Compound, Symmetry, Functional, Remark, Result, expt.
IrNi7Fe4, No. 2, r²SCAN, -, E_hull 80 meV/atom; atomisation energy per atom 4.92 eV atom⁻¹; electronic density of states at the Fermi level N(E_F) 0.76 per eV per atom; γ_bare 21.5 mJ/(mol K²); ρ_calc 10.05 g/cm^3; ΔH_f (incl. SOC) -0.062 eV atom⁻¹, -
Ag2Mg3Sr3, No. 62, r²SCAN, -, E_hull 42 meV/atom; atomisation energy per atom 2.19 eV atom⁻¹; electronic density of states at the Fermi level N(E_F) 0.68 per eV per atom; γ_bare 12.80 mJ/(mol K²); ρ_calc 3.72 g/cm^3, -
In4Rh5Ti, No. 123, r²SCAN, -, E_hull 12 meV/atom; atomisation energy per atom 4.75 eV atom⁻¹; electronic density of states at the Fermi level N(E_F) 0.47 per eV per atom; γ_bare 11.1 mJ/(mol K²); ρ_calc 10.51 g/cm^3, -
Ga6AuAc, No. 123, r²SCAN, -, E_hull 0.0 meV/atom; atomisation energy per atom 3.47 eV atom⁻¹; electronic density of states at the Fermi level N(E_F) 0.22 per eV per atom; γ_bare 4.16 mJ/(mol K²); ρ_calc 8.61 g/cm^3; ΔH_f (incl. SOC) -0.474 eV atom⁻¹, -
Gd2PbO2, No. 139, r²SCAN, -, E_hull 0.0 meV/atom; atomisation energy per atom 6.02 eV atom⁻¹; electronic density of states at the Fermi level N(E_F) 0.29 per eV per atom; γ_bare 3.45 mJ/(mol K²); ρ_calc 8.63 g/cm^3; ΔH_f (incl. SOC) -2.736 eV atom⁻¹, -
InCu4Ca, No. 216, r²SCAN, -, E_hull 22 meV/atom; atomisation energy per atom 3.53 eV atom⁻¹; electronic density of states at the Fermi level N(E_F) 0.45 per eV per atom; γ_bare 6.30 mJ/(mol K²); ρ_calc 7.32 g/cm^3, -
Pt6TiSc5, No. 71, r²SCAN, -, E_hull 50 meV/atom; atomisation energy per atom 6.13 eV atom⁻¹; electronic density of states at the Fermi level N(E_F) 0.70 per eV per atom; γ_bare 19.8 mJ/(mol K²); ρ_calc 11.42 g/cm^3; ΔH_f (incl. SOC) -1.201 eV atom⁻¹, -
Sn3La7N2, No. 65, r²SCAN, -, E_hull 38 meV/atom; atomisation energy per atom 4.98 eV atom⁻¹; electronic density of states at the Fermi level N(E_F) 0.56 per eV per atom; γ_bare 15.7 mJ/(mol K²); ρ_calc 6.80 g/cm^3; ΔH_f (incl. SOC) -1.080 eV atom⁻¹, -
Pb2Rh, No. 140, r²SCAN, -, E_hull 13 meV/atom; atomisation energy per atom 3.80 eV atom⁻¹; electronic density of states at the Fermi level N(E_F) 0.49 per eV per atom; γ_bare 3.48 mJ/(mol K²); ρ_calc 12.92 g/cm^3; ΔH_f (incl. SOC) -0.079 eV atom⁻¹, -
Cr4Mn3BaO12, No. 204, r2SCAN+U, -, E_hull 54 meV/atom; electronic density of states at the Fermi level N(E_F) 0.42 per eV per atom; γ_bare 19.8 mJ/(mol K²); ρ_calc 5.68 g/cm^3, -
Am6YO12, No. 148, r²SCAN, -, E_hull 14 meV/atom; atomisation energy per atom 6.01 eV atom⁻¹; electronic density of states at the Fermi level N(E_F) 0.56 per eV per atom; γ_bare 25.1 mJ/(mol K²); ρ_calc 10.31 g/cm^3; ΔH_f (incl. SOC) -3.354 eV atom⁻¹, -
PbNaN, No. 2, r²SCAN, -, E_hull 102 meV/atom; atomisation energy per atom 2.98 eV atom⁻¹; electronic density of states at the Fermi level N(E_F) 0.46 per eV per atom; γ_bare 3.24 mJ/(mol K²); ρ_calc 6.07 g/cm^3; ΔH_f (incl. SOC) -0.092 eV atom⁻¹, -
Mn3Cr2C2, No. 15, r²SCAN, -, E_hull 98 meV/atom; atomisation energy per atom 4.51 eV atom⁻¹; electronic density of states at the Fermi level N(E_F) 0.33 per eV per atom; γ_bare 5.39 mJ/(mol K²); ρ_calc 6.80 g/cm^3, -
PtRh2Ta2, No. 12, r²SCAN, -, E_hull 86 meV/atom; atomisation energy per atom 7.07 eV atom⁻¹; electronic density of states at the Fermi level N(E_F) 0.67 per eV per atom; γ_bare 7.85 mJ/(mol K²); ρ_calc 16.27 g/cm^3; ΔH_f (incl. SOC) -0.576 eV atom⁻¹, -
Mn2La2Si2C, No. 12, r²SCAN, -, E_hull 30 meV/atom; atomisation energy per atom 5.01 eV atom⁻¹; electronic density of states at the Fermi level N(E_F) 0.47 per eV per atom; γ_bare 7.84 mJ/(mol K²); ρ_calc 5.69 g/cm^3, -
TiCo6Al, P4/mmm, r²SCAN, -, E_hull 142 meV/atom; atomisation energy per atom 4.74 eV atom⁻¹; electronic density of states at the Fermi level N(E_F) 0.47 per eV per atom; γ_bare 8.88 mJ/(mol K²); ρ_calc 7.73 g/cm^3, -
Ga16Pt7Ti6, No. 225, r²SCAN, -, E_hull 94 meV/atom; atomisation energy per atom 4.50 eV atom⁻¹; electronic density of states at the Fermi level N(E_F) 0.35 per eV per atom; γ_bare 24.4 mJ/(mol K²); ρ_calc 10.04 g/cm^3; ΔH_f (incl. SOC) -0.584 eV atom⁻¹, -
SrNiAgGe, P4/nmm, r²SCAN, -, E_hull 89 meV/atom; atomisation energy per atom 3.64 eV atom⁻¹; electronic density of states at the Fermi level N(E_F) 0.70 per eV per atom; γ_bare 6.60 mJ/(mol K²); ρ_calc 6.20 g/cm^3, -
AuCoTe4, No. 12, r2SCAN+rVV10, -, E_hull 22 meV/atom; atomisation energy per atom 3.25 eV atom⁻¹; electronic density of states at the Fermi level N(E_F) 0.35 per eV per atom; γ_bare 4.92 mJ/(mol K²); ρ_calc 8.68 g/cm^3; ΔH_f (incl. SOC) -0.105 eV atom⁻¹, -
ZnAuMg2, No. 225, r²SCAN, -, E_hull 46 meV/atom; atomisation energy per atom 2.44 eV atom⁻¹; electronic density of states at the Fermi level N(E_F) 0.27 per eV per atom; γ_bare 2.56 mJ/(mol K²); ρ_calc 7.47 g/cm^3; ΔH_f (incl. SOC) -0.373 eV atom⁻¹, -
PdIr2Hf, No. 123, r²SCAN, -, E_hull 85 meV/atom; atomisation energy per atom 6.95 eV atom⁻¹; electronic density of states at the Fermi level N(E_F) 0.56 per eV per atom; γ_bare 5.32 mJ/(mol K²); ρ_calc 18.01 g/cm^3; ΔH_f (incl. SOC) -0.775 eV atom⁻¹, -
PdHoGe, No. 44, r²SCAN, -, E_hull 0.0 meV/atom; electronic density of states at the Fermi level N(E_F) 0.36 per eV per atom; γ_bare 2.52 mJ/(mol K²); ρ_calc 9.97 g/cm^3, -
La4FeIn, Immm, r²SCAN, -, E_hull 79 meV/atom; atomisation energy per atom 3.98 eV atom⁻¹; electronic density of states at the Fermi level N(E_F) 0.82 per eV per atom; γ_bare 11.64 mJ/(mol K²); ρ_calc 6.62 g/cm^3, -
Cu2Lu, No. 74, r²SCAN, -, E_hull 0.0 meV/atom; atomisation energy per atom 4.31 eV atom⁻¹; electronic density of states at the Fermi level N(E_F) 0.51 per eV per atom; γ_bare 3.63 mJ/(mol K²); ρ_calc 10.08 g/cm^3, "Sommerfeld coefficient = 5.7 mJ/(mol K²) (from 1.5 to 300 K, from the heat capacity, on a polycrystal)"
TaCuSi2, P4/nmm, r²SCAN, -, E_hull 0.0 meV/atom; atomisation energy per atom 5.66 eV atom⁻¹; electronic density of states at the Fermi level N(E_F) 0.16 per eV per atom; γ_bare 1.56 mJ/(mol K²); ρ_calc 9.00 g/cm^3; ΔH_f (incl. SOC) -0.356 eV atom⁻¹, -
AlTi4MgN2, No. 187, r²SCAN, -, E_hull 41 meV/atom; atomisation energy per atom 5.35 eV atom⁻¹; electronic density of states at the Fermi level N(E_F) 0.50 per eV per atom; γ_bare 9.36 mJ/(mol K²); ρ_calc 4.08 g/cm^3, -
Zn3Sr2, No. 71, r²SCAN, -, E_hull 6 meV/atom; atomisation energy per atom 1.82 eV atom⁻¹; electronic density of states at the Fermi level N(E_F) 0.46 per eV per atom; γ_bare 5.45 mJ/(mol K²); ρ_calc 4.69 g/cm^3, -
MgIr6Al5, Immm, r²SCAN, -, E_hull 0.0 meV/atom; atomisation energy per atom 6.19 eV atom⁻¹; electronic density of states at the Fermi level N(E_F) 0.10 per eV per atom; γ_bare 3.0 mJ/(mol K²); ρ_calc 13.43 g/cm^3; ΔH_f (incl. SOC) -0.965 eV atom⁻¹, -
Sr4Ir3C5, C2/m, r²SCAN, -, E_hull 23 meV/atom; atomisation energy per atom 5.78 eV atom⁻¹; electronic density of states at the Fermi level N(E_F) 0.38 per eV per atom; γ_bare 10.7 mJ/(mol K²); ρ_calc 7.15 g/cm^3; ΔH_f (incl. SOC) -0.224 eV atom⁻¹, -
Fe3HfGe2, No. 194, r²SCAN, -, E_hull 72 meV/atom; atomisation energy per atom 4.93 eV atom⁻¹; electronic density of states at the Fermi level N(E_F) 0.56 per eV per atom; γ_bare 7.92 mJ/(mol K²); ρ_calc 9.49 g/cm^3; ΔH_f (incl. SOC) -0.240 eV atom⁻¹, -
Zr5Pb3S, P63/mcm, r²SCAN, -, E_hull 0.0 meV/atom; atomisation energy per atom 5.20 eV atom⁻¹; electronic density of states at the Fermi level N(E_F) 0.43 per eV per atom; γ_bare 9.18 mJ/(mol K²); ρ_calc 9.39 g/cm^3; ΔH_f (incl. SOC) -0.783 eV atom⁻¹, -
Tm5Ir2, C2/c, r²SCAN, 4f levels left out, E_hull 0.0 meV/atom; electronic density of states at the Fermi level N(E_F) 0.79 per eV per atom; γ_bare 13.09 mJ/(mol K²); ρ_calc 11.83 g/cm^3; ΔH_f (incl. SOC) -0.812 eV atom⁻¹, -